Calculated properties

Task: estimate the r2SCAN+rVV10 result for Ga$_4$GeSiS$_4$ (R3m, rhombohedral).
Answer: formation energy -0.59 eV atom⁻¹

Task: estimate the r2SCAN+U result for Rb$_2$LiNiF$_6$ (C2/m, monoclinic).
Answer: mass density 4.23 g/cm³ and energy above the lowest-energy combination of other phases 18 meV per atom

Q: What does r²SCAN give for caesium aluminium hydride (I4$_1$/amd, tetragonal)?
A: The formation energy is -0.30 eV atom⁻¹.
In experiments on CsAlH4 (phase not stated), the formation enthalpy is -165 kJ/mol, or -0.285 eV/atom (298 K).

Q: What does PBEsol give for WTiC (Cmmm, orthorhombic)?
A: The lowest zone-center optical phonon frequency (negative if imaginary) is -71.61 cm^-1.

Task: estimate the optB88-vdW result for AlBN$_2$ (R3m, rhombohedral) ((0001) plane strained biaxially by +1.6%).
Answer: atomic volume 8.6 A^3/atom

Task: estimate the PBE result for UZrN$_2$ (R$\bar{3}$m, rhombohedral).
Answer: net magnetic moment μ 0.00 μB/atom

Q: What does PET-MAD-S 1.6 (machine-learned potential) give for CdIrSi$_3$ (I4mm, tetragonal)?
A: The G$_{Hill}$ is 36.46 GPa, the VRH-averaged elastic modulus E is 99.59 GPa, the C$_{11}$ is 150.0 GPa, the C$_{12}$ is 119.9 GPa, the C$_{13}$ is 75.94 GPa and the C$_{33}$ is 284.7 GPa.

Task: estimate the PBEsol result for Cu3VSe4 (P-43m).
Answer: lowest zone-center optical phonon frequency (negative if imaginary) 77.75 cm^-1 and linear birefringence (e-ray index minus o-ray index) 0.000

Task: estimate the r²SCAN result for Na$_2$NiSe$_2$ (Cmc2$_1$, orthorhombic).
Answer: mass density 4.11 g/cm³, energy above the lowest-energy combination of other phases 14 meV per atom and E$_{coh}$ 3.25 eV atom⁻¹

Task: estimate the PBEsol result for InBP$_2$ (P3m1, trigonal) (remark: without LO-TO splitting).
Answer: maximum zone-center phonon frequency (no LO-TO splitting) 700 cm^-1

Task: estimate the r²SCAN result for ilmenite-type potassium metaantimonate.
Answer: atomic volume 15.4 A^3/atom
When it is measured, the volume is 15.11 Å³/atom (diffraction).

Task: estimate the r²SCAN result for RbGa(SeO$_4$)$_2$ (P321, trigonal).
Answer: ion-clamped dielectric constant 2.76, min ω$_{opt}$(Γ) -71 cm^-1 and highest Γ-point phonon frequency including LO–TO splitting 976 cm^-1

Q: What does TPSS give for potassium lanthanum sulfide (R$\bar{3}$m, rhombohedral)?
A: The harmonic average of the effective mass of holes over crystal directions is 0.780 mₑ.

Task: estimate the r2SCAN0 result for dilithium tetrafluoroberyllate (Fd$\bar{3}$m, cubic).
Answer: atomic volume 8.0 A^3/atom
Experimentally, Li2BeF4 (R-3) has a volume of 10.82 Å³/atom (diffraction).

Q: What does PET-OMAD-S (machine-learned potential) give for Li$_2$AgAl (F$\bar{4}$3m, cubic) (remark: without LO-TO splitting)?
A: The maximum zone-center phonon frequency (no LO-TO splitting) is 398 cm^-1.

Q: What does r2SCAN+rVV10, averaged at 300 K give for Ag$_2$GaSe$_2$I (Cc, monoclinic)?
A: The ⟨m$_h$*⟩ is 0.69 mₑ.

Task: estimate the r²SCAN result for YAl$_3$C$_3$ (P6$_3$/mmc, hexagonal).
Answer: mass density 3.91 g/cm³, energy above the lowest-energy combination of other phases -80 meV per atom and E$_{coh}$ 5.82 eV atom⁻¹

Q: What does PBEsol give for K$_2$TlAsS$_3$ (P2$_1$3, cubic)?
A: The mass density is 3.77 g/cm³.

Q: What does HSE06 defect energies in mass action give for GaSe with Cd impurities at 10^17.5 cm⁻³, grown at 600 °C under conditions corresponding to 0 on a scale from anion-poor (0) to anion-rich (1)?
A: The log10 of the p-type carrier density in 1/cm³ is 14.15 and the decimal logarithm of the compensation charge density in cm⁻³ is 17.27.

Q: What does r2SCAN+rVV10 give for germanium(II) fluoride (P4$_1$2$_1$2, tetragonal)?
A: The atomic volume is 15.6 A^3/atom.
Experimentally, GeF2 (P212121) has a volume of 16.73 Å³/atom (diffraction).

Task: estimate the r²SCAN result for Ag$_2$TeCl$_6$ (P$\bar{3}$1m, trigonal).
Answer: ε$_∞$ (r2SCAN) 5.98

Q: What does PBEsol give for BAl$_2$As$_2$Sb (I$\bar{4}$m2, tetragonal)?
A: The mass density is 4.327 g/cm³, the average nearest-neighbor distance is 2.360 Å, the lattice parameter a is 3.878 Å, the cell parameter along the c axis is 17.17 Å and the ⟨d⟩ from the B site to its 4 NNs is 2.233 Å.

Q: What does MACE-MPA-0 (machine-learned potential) give for HfWN (P3m1, trigonal)?
A: The lowest zone-center optical phonon frequency (negative if imaginary) is 77.95 cm^-1.

Q: What does HSE06 give for chalcopyrite lithium gallium ditelluride?
A: The theoretical E$_g$ (direct) is 2.63 eV.
Experimentally, it has a band gap of 2.31 eV (chalcopyrite).